TlPO4 (Cmcm, 24 atoms per cell, diffraction) | experimental | volume of the unit cell 305.6 Å³
FeCr2S4 (spinel, Fd-3m, Z = 8) | experimental | volume of the unit cell 1000 Å³
SrCd2 (Imma, Z = 4, diffraction) | experimental | volume of the unit cell 341.5 Å³
TbS (NaCl type, Fm-3m, Z = 4, 298 K) | experimental | volume of the unit cell 168.4 Å³